Simulation summary

* Tb2InGe2 (P4/mbm): linear response in r2SCAN electron-phonon coupling constant λ 0.59
* Mg3Zn12SnSe16 (I-43m): r2SCANh average volume per atom 24.2 Å³ per atom
* rhombohedral Ga₃N₂P (No. 155), on the lattice of Ga3N2As: rVV10 computed smallest valence-to-conduction band gap at the same k-point 1.350 eV
* Sr3In4 (Immm): vdW-DF3-opt2 (remark: doubtful: it relaxed to a cell whose proportions differ from the given one's by over 8%) ΔH_f -0.48 eV atom⁻¹
* cubic magnesium hexafluorostannate (MgSnF₆) (No. 225), at 8 GPa: PBEsol lowest zone-center optical phonon frequency (negative if imaginary) -110.8 1/cm, direction-averaged optical dielectric constant 1.984, n_∞ (orientational average) 1.408, Δn (n_e − n_o) 0.000
* orthorhombic Al₅Fe₆Mn (No. 65), -2% biaxial strain in the (001) plane: PBEsol computed band gap E_g 0.00 eV
* trigonal cesium hexachlorostannate (Cs₂SnCl₆) (No. 164), (101̄0) face, 18.7 Å film: r2SCAN+SOC computed band gap E_g 3.23 eV [measured: bulk Cs2SnCl6 (Fm-3m): optical gap 4.66 eV (diffuse reflectance)]
* tetragonal Au₃RhTi₄ (No. 139): HSE12 average volume per atom 15.9 Å³ per atom
* Zr5GeSb3 (P63/mcm): r2SCAN main component V_zz of the EFG tensor at Ge 10.8 ×10²¹ V/m², Ge-site field-gradient asymmetry parameter 0.00, magnitude of C_Q(Ge) 51.3 MHz, highest ν_NQR(Ge) 8.54 MHz, main component V_zz of the EFG tensor at Sb 7.20 ×10²¹ V/m², Sb-site field-gradient asymmetry parameter 0.67
* Na4ThW4O16 (I41/a): r2SCAN elastic modulus c16 -5.0 GPa
* InAl3N2P2 (P3m1): PBEsol computed band gap E_g 0.00 eV
* monoclinic Ra₂Ag₅CmS₆ (No. 12): r2SCAN energy above the convex hull 0.0 meV per atom, atomization energy per atom 3.95 eV atom⁻¹, ρ_calc 7.00 g/cc, M_tot 0.00 μB per formula unit, ΔE_f with SOC -1.177 eV atom⁻¹
* tetragonal Ni₄Fe₅ (No. 139): r2SCAN max. atomic moment 3.00 μB, magnetic polarization J 1.95 T, magnitude of the spin polarization at the Fermi level 32 %, E(lowest non-FM order) − E(FM) 103 meV per magnetic atom
* FeNiAs4 (P21/c): r2SCAN ρ_calc 7.23 g/cc, energy above the lowest-energy combination of other phases 18 meV per atom, atomization energy per atom 3.67 eV atom⁻¹, DOS at E_F 0.16 per eV per atom [measured: Fe0.5Ni0.5As2 (alloy, loellingite, Pnnm): density 7.28 g/cm³]
* La3Y5O12 (P1): r2SCAN Y–O nearest-neighbor distance 2.25 Å, La–O nearest-neighbor distance 2.35 Å
* LiMnI3 (C2/m): HSE06 computed smallest direct gap 4.22 eV, computed SOC-corrected band gap 3.99 eV
* tetragonal CuPd₆Mo (No. 123): r2SCAN B_0 197 GPa
* tetragonal CuNi₃Ce₂Si₄ (No. 115): r2SCAN average volume per atom 15.4 Å³ per atom
* Ge3Si2 (Imma): PBEsol ΔH_f 0.01 eV atom⁻¹
* sulvanite Cu3NbTe4 (P-43m): r2SCAN (remark: without LO-TO splitting) maximum zone-center phonon frequency (no LO-TO splitting) 262 1/cm
* tetragonal MnLaSbO (No. 129): r2SCAN+rVV10 magnetic polarization J 0.00 T
* LaN (Pmmn): r2SCAN m_e* (DOS) 0.67 m0, conduction band effective density of states N_c at room temperature 1.4e+19 cm^-3, ΔE to next CB 0.09 eV, effective mass of holes 0.74 m0, m_h* (DOS) 2.0 m0, effective density of states in the valence band at room temperature 6.9e+19 cm^-3
* tetragonal SnCoSi₂ (No. 123): r2SCAN ρ_calc 5.87 g/cc, energy above the lowest-energy combination of other phases 355 meV per atom, atomization energy per atom 4.28 eV atom⁻¹, DOS at E_F 0.41 per eV per atom
* monoclinic Ga₂CaSr₂As₄ (No. 12), -3.6% biaxial strain in the (001) plane: r2SCAN (remark: doubtful: the gap is so narrow that the bands may be crossed or inverted) computed smallest valence-to-conduction band gap at the same k-point 0.099 eV
* monoclinic C₇F₅N (No. 7): r2SCAN+D3(BJ) ΔH_f -0.54 eV atom⁻¹
* tetragonal Pd₄Ru (No. 87), Ru-99 Moessbauer spectrometry: r2SCAN Ru Mössbauer isomer shift with respect to ruthenium metal -0.28 mm/s, quadrupole coupling eQV_zz at the Ru site -0.05 mm/s, main component V_zz of the EFG tensor at Ru -0.66 ×10²¹ V/m², Ru-site field-gradient asymmetry parameter 0.05
* monoclinic NiMg₅O₆ (No. 12): r2SCAN+U Mg RMS displacement per axis at 0 K 0.047 Å, Ni RMS displacement per axis at 0 K 0.037 Å, O RMS displacement per axis at 0 K 0.051 Å
* 1L α-In₂Se₃ (tetrahedral In down) in contact with W(110): r2SCAN+rVV10 (remark: the sheet didn't stay whole) unrelaxed separation energy per unit area 5.003 J/m², vertical distance between the monolayer and the surface 2.003 Å, WF of the contact 4.988 eV, sheet-induced vacuum level shift 0.500 eV
* Rb4NaF6 (R-3c): HSE06 computed single-spin-channel band gap 8.57 eV
* tetragonal FeMg₃La₄ (No. 123): r2SCAN ρ_calc 4.76 g/cc
* cavoite (V₃CaO₇), (100) face, top layer Ca, then 2 O, O and 2 V: r2SCAN+U outward relaxation of surface Ca atoms relative to the slab center -0.61 Å
* Heusler InPd₂Gd, -1% biaxial strain in the (001) plane: PBEsol lowest zone-center optical phonon frequency (negative if imaginary) 75.02 1/cm